Computed values

Formula	Space group	measured	Method	Remark	Result
In(101)/rhombohedral MoS2(0001) Schottky contact	-	-	r2SCAN+rVV10 with HSE06 band edges	this method failed a lab check: a barrier's change between two metals on one substrate	n-type SBH 0.364 eV; p-type SBH 1.05 eV
UPd2Al3	P6/mmm	ordered moment = 0.85 μB (hexagonal, for U)	PBEsol	not the ground state	density of states N(E) averaged over approximately E_F ± 0.2 eV 1.420 states/eV per atom; spin polarisation in the vicinity of the Fermi level 70.94 %; maximum atom-resolved spin moment 1.970 μ_B